Calculations on Pd14AuTe (Amm2) with DFT-r2SCAN yield a ρλ along the worst axis of 19.4 ×10⁻¹⁶ Ω m² and a transport spin polarization of -8 %.
Calculations on Ag substituting for Pb in PbHfO3 (R3c) (1 in 6) with DFT-HSE06 yield a computed largest E_g near the Fermi energy of 3.022 eV, a computed occupied-unoccupied gap of 0.964 eV, a M_tot per cell of 1 μB and a largest single-site spin moment (m_max) of 0.193 μB. Measurements on undoped PbHfO3 (perovskite, Pbam) find a band gap of 3.4 eV (optical measurement).
With DFT-r2SCAN, we obtain for MoGeSi (I4mm) a crystal density of 7.67 g/cm3, a formation energy with respect to competing phases of 58 meV/atom, a cohesion energy of 4.98 eV/atom and a density of states at the Fermi level of 0.07 per eV per atom.
With DFT-r2SCAN, we obtain for Ca2Pt3InSi4 (P-4m2) a formation energy of -0.83 eV/atom.
With DFT-r2SCAN, we obtain for RbErS2 (R-3m) a largest single-site spin moment (m_max) of 2.802 μB.
With r2SCAN+rVV10, we obtain for Cr2S2IBr (Pmm2) a Cr spin moment magnitude (with SOC) of 2.79 μB and a net spin moment μ_S from a spin-orbit calculation of 6.00 μB per formula unit.
Calculations on AgSe2 (Pnnm) with DFT-r2SCAN yield a bulk resistivity at room temperature of 35.0 micro-ohm cm.
Calculations on Ir2GeSi (P21/m) with DFT-r2SCAN yield a R(450 nm) of 42 %, a R(550 nm) of 40 %, a R(633 nm) of 36 % and a R(650 nm) of 35 %.
Calculations on MnPS3 (manganese phosphorus trisulfide) (C2/m) with vdW-DF-cx yield a spin moment of manganese of 4.12 μB. Measurements on it find an ordered moment of 4.43 μB (monoclinic layered, antiferromagnetic, for Mn, neutron powder diffraction).
With r2SCAN+U+rVV10, we obtain for RbTlCoI4 (P21/m) a Co spin moment magnitude (with SOC) of 2.57 μB.
With DFT-r2SCAN, we obtain for MgIr2Ge (P4/mmm) an elastic shear modulus of 77.4 GPa, a Young modulus of 207 GPa, a Poisson coefficient of 0.34, a crystal density of 14.1 g/cm3, a bulk modulus −V(∂P/∂V) of 209 GPa and an elastic anisotropy index Aᵁ of 1.7.
Calculations on Si_{Al} in Al2O3 (alumina) (Pbcn) (growth conditions giving the lowest defect formation energy) with r2SCAN with HSE06 band edges yield a ΔE_f(q = +1) with the Fermi energy at the VBM of -2.52 eV and a ΔE_f(q = -1) with the Fermi energy at the VBM of 10.75 eV.
Calculations on Hf2AuGa3 (Cm) with DFT-r2SCAN yield an imaginary part of the interband dielectric function at 0.5 eV of 50, an imaginary part of the interband dielectric function at 0.75 eV of 50, an imaginary part of the interband dielectric function at 1 eV of 35, an imaginary part of the interband dielectric function at 1.25 eV of 26, an imaginary part of the interband dielectric function at 1.5 eV of 21 and an imaginary part of the interband dielectric function at 2 eV of 20.
Calculations on PbCrPuO6 (P-31c) with DFT-r2SCAN yield a Cr magnetic moment of 2.15 μB, a Pu magnetic moment of 1.68 μB and an O magnetic moment of -0.10 μB.
Calculations on Ti2W (P-3m1) with DFT-r2SCAN yield a bulk resistivity at room temperature of 44.2 micro-ohm cm.
With r2SCAN+U, we obtain for alpha-chromium phosphate a magnetic moment per atom of 0.00 μB/atom.
With DFT-r2SCAN, we obtain for Pd5CuAl4 (P4/mmm) a bulk modulus of 172 GPa.
With DFT-r2SCAN, we obtain for Sc11Ir4 (Fm-3m) an optical dielectric constant (real part, 633 nm) of 9.8 and an Im(ε) at 633 nm of 17.
Calculations on IrAgCu2 (P4/mmm) (at 10 GPa) with DFT-HSE06 yield a computed electronic band gap of 0.00 eV.
Calculations on interstitial H in BiMgVO5 (P21/c) with r2SCAN with HSE06 band edges yield a donor level (+/0) above E_v of 3.21 eV, a donor level (+/0) below E_c of 1.19 eV, an acceptor level (0/-) above E_v of 3.88 eV and an acceptor level (0/-) below E_c of 0.52 eV.
With r2SCAN and r2SCAN+rVV10, we obtain for δ-gallium selenide a largest linear electro-optic coefficient of 0.16 pm/V, a maximum n³r of 2.34 pm/V and a maximum electro-optic figure of merit n³r/ε (ε along the field) of 0.35 pm/V.
With DFT-r2SCAN, we obtain for Ti3Ta2Nb2 (C2/m) a Nb–Nb nearest-neighbor distance of 2.74 Å, a closest Ta–Nb contact distance of 2.78 Å, a closest Ti–Nb contact distance of 2.85 Å and a closest Ti–Ta contact distance of 2.85 Å.
Calculations on Ti2CoGa3 (P63/mmc) with DFT-r2SCAN yield a small-sphere absorption in water over the 400–700 nm range of 13 μm²/μm³ and a small-sphere absorption in water over the 700–1350 nm range of 4.7 μm²/μm³.
With DFT-r2SCAN, we obtain for Mg4RhPd3 (R-3m) a R(450 nm) of 57 %, a R(550 nm) of 59 %, a R(633 nm) of 62 % and a R(650 nm) of 63 %.